Computed values

* (1 0 0) intermetallic Hf₂Rh₂In surface (P4/mbm), 7.5-Å-thick slab: PBEsol+DMFT electronic heat capacity coefficient γ 14.460 mJ/(mol K²)
* TlMnF3 (Pm-3m): r2SCAN+U isochoric heat capacity (50 K) 45.0 J/(mol K), isochoric heat capacity (100 K) 78.0 J/(mol K), isochoric heat capacity (200 K) 105.5 J/(mol K), isochoric heat capacity (298 K) 115.0 J/(mol K), isochoric heat capacity (600 K) 122.0 J/(mol K), isochoric heat capacity (1000 K) 123.5 J/(mol K)
* YFe2Ge2 (I4/mmm): PBEsol+DMFT electronic heat capacity coefficient γ 55.95 mJ/(mol K²) [experiment: Sommerfeld coefficient 100 mJ/(mol K²) (roughly)]
* TiRuAl2 (Fm-3m): PBEsol+DMFT electronic heat capacity coefficient γ 13.668 mJ/(mol K²)
* triiron boride (Fe₃B) (Cmcm): DFT-r2SCAN energy above hull 15 meV/atom, cohesive energy 5.21 eV/atom, states at Fermi level 0.38 per eV per atom, unenhanced Sommerfeld coefficient 3.52 mJ/(mol K²), density 7.46 g/cm³ [experiment: Fe3B (phase not stated): density 7.383 g/cm³ (X-ray)]
* CaNpP₂ (calcium neptunium phosphide) (R-3m): DFT-r2SCAN energy above hull 7 meV/atom, cohesive energy 4.72 eV/atom, states at Fermi level 0.30 per eV per atom, unenhanced Sommerfeld coefficient 2.84 mJ/(mol K²), density 5.86 g/cm³, formation energy with spin-orbit coupling -1.414 eV/atom
* Li7TaO6 (R3): DFT-r2SCAN vibrational entropy (50 K) 7 J/(mol K), vibrational entropy (100 K) 34 J/(mol K), vibrational entropy (200 K) 118 J/(mol K), vibrational entropy (298 K) 203 J/(mol K), vibrational entropy (600 K) 406 J/(mol K), vibrational entropy (1000 K) 574 J/(mol K)
* intermetallic Co₂NiIn₇ (I4/mmm), double counting: fixed, bands: pbesol, kelvin: 600: PBEsol+DMFT at 600 K with a fixed double counting magnetic ions' share of the states at the poorer edge of the gap by DMFT, taken as 0 if there is no gap or a wide band sets it 0.00 %, electronic heat capacity coefficient by DMFT 26 mJ/(mol K²)